Calculated properties

At the DFT (r2SCAN) level, Y2AgIn2 (C2/m) shows a Fermi-level DOS projected onto Y 4d orbitals (per eV per Y atom) of 0.82, a Fermi-level DOS projected onto Ag 4d orbitals (per eV per Ag atom) of 0.061, a Fermi-level DOS projected onto In 5s orbitals (per eV per In atom) of 0.015 and a Fermi-level DOS projected onto In 5p orbitals (per eV per In atom) of 0.36.
At the r2SCAN+rVV10 level, C2H8NO3P (P2_12_12_1) shows a zz component of the P electric-field-gradient tensor in its principal axis system of 3.33 ×10²¹ V/m², an electric field gradient asymmetry η at the phosphorus nucleus of 0.36, a zz component of the N electric-field-gradient tensor in its principal axis system of 2.90 ×10²¹ V/m², an electric field gradient asymmetry η at the nitrogen nucleus of 0.05, a N quadrupolar coupling magnitude of 1.43 MHz and a N NQR frequency ν_NQR (highest line) of 1.09 MHz.
At the BEEF-vdW level, Sc3In3TiSe8 (R-3m) shows a volume of 27.2 Å³ per atom.
At the r2SCAN+rVV10 level, amorphous Zr84Y16 oxide (remark: a learned potential made the glass; this method failed its lab check; its conductivities tend to be low) shows a κAF(100 K) of 0.501 W/(m K), a κAF(150 K) of 0.715 W/(m K), a κAF(200 K) of 0.864 W/(m K), a κAF(250 K) of 0.967 W/(m K), a κAF(400 K) of 1.12 W/(m K) and a κAF(500 K) of 1.17 W/(m K).
At the DFT (r2SCAN) level, UFeGeN (P4/nmm) shows a 450 nm reflectance of 45 %, a 550 nm reflectance of 45 %, a 633 nm reflectance of 43 % and a 650 nm reflectance of 43 %.
At the DFT (r2SCAN) level, Li2PtCu (Fm-3m) shows a calculated Eg of 0.00 eV.
According to DFT (r2SCAN), Ag2ZnSn (P4/mmm) has a 450 nm reflectance of 79 %, a 550 nm reflectance of 80 %, a 633 nm reflectance of 75 % and a 650 nm reflectance of 77 %.
At the DFT (r2SCAN) level, Ba2SrF8 (C2/m) shows a net spin moment of 0.00 Bohr magnetons per atom.
According to DFT (r2SCAN), a (11-20)-oriented surface of Co2Sn3Te3 (R-3) (terminated by Te over Sn3Te2 and, on the other side, terminated by 2 Sn over 2 Te) has a surface energy γ̄ (mean of top and bottom surfaces) of 0.90 J m-2 and a mean tensile surface stress τ (in-plane average) of 0.1 N/m.
According to hybrid DFT (HSE06), Sc3Sb2Te (P-3m1) has a volume of 25.2 Å³ per atom.
According to r2SCAN with HSE06 band edges, the Li interstitial (Li_i) in PdSe (P4_2/mbc) has an E(+1/0) - E_VBM of 0.91 eV and an E_CBM - E(+1/0) of 0.01 eV.
According to DFT (r2SCAN), a (100)-oriented surface of Be8BCl3F16 (P2) has a surface ionisation energy of 8.01 eV.
At the DFT (r2SCAN) level, ordered Sr0.5Ca0.5Br (R-3m) shows a wavenumber of the lowest-lying optical phonon at the Brillouin zone centre (negative if imaginary) of 40.57 cm-1.
At the DFT (r2SCAN) level, a (10-12)-oriented surface of LaNiSb (P6_3/mmc) (terminated by NiSb over 2 La) shows a vertical relaxation of surface nickel (negative towards the centre of the slab) of -1.16 Å and a vertical relaxation of surface antimony (negative towards the centre of the slab) of -0.04 Å.
According to hybrid DFT (HSE06), a vacant O site (VO) in La3YO6 (Ia-3) (remark: further charges may be stable) has an E(+2/+1) - E_VBM of 2.92 eV, an E_CBM - E(+2/+1) of 1.61 eV, an E(+1/0) - E_VBM of 3.99 eV and an E_CBM - E(+1/0) of 0.54 eV.
According to DFT (r2SCAN), SrLa2Co (R-3m) has a real part of the dielectric function at 633 nm of -5.4 and an imaginary relative permittivity (2nk) at 633 nm of 15.
At the hybrid DFT (HSE06) level, Rb2CaMnCl6 (Fm-3m) shows a calculated Eg^dir of 5.71 eV.
According to DFT (r2SCAN), sodalite-type Sr4Al6O12S has a highest polar longitudinal optical phonon frequency of 927 cm-1.
At the r2SCAN+rVV10 level, GdScCCl2 (P3m1) shows a distance between the nearest scandium and carbon atoms of 2.41 Å, a distance between the nearest gadolinium and carbon atoms of 2.49 Å, a distance between the nearest scandium and chlorine atoms of 2.61 Å and a distance between the nearest gadolinium and chlorine atoms of 2.77 Å.
According to r2SCAN+U, alpha-MnB2O4 has a net spin moment of 0.00 Bohr magnetons per atom.
According to r2SCAN+rVV10, Y6BiAs2Se3 (C2/m) has a distance between the nearest yttrium and arsenic atoms of 2.85 Å, a distance between the nearest yttrium and selenium atoms of 2.85 Å and a distance between the nearest yttrium and bismuth atoms of 3.02 Å.
According to DFT (r2SCAN), SrVHTeO6 (P2_1/c) (temp. 300 K) has a κph ∥ a of 1.2 W/(m K), a phonon thermal conductivity along b of 2.4 W/(m K) and a κL,c of 1.1 W/(m K).
At the DFT (PBEsol) level, MnNi (Pmma) shows a volume of 10.3 Å³ per atom. Experimentally, MnNi (P4/mmm) has a volume of 11.89 Å³/atom (diffraction).
According to DFT (r2SCAN), Sr2(SeO4)F2 (C2/c) has a mass-specific isochoric heat capacity at 298 K of 0.503 kJ/(kg K).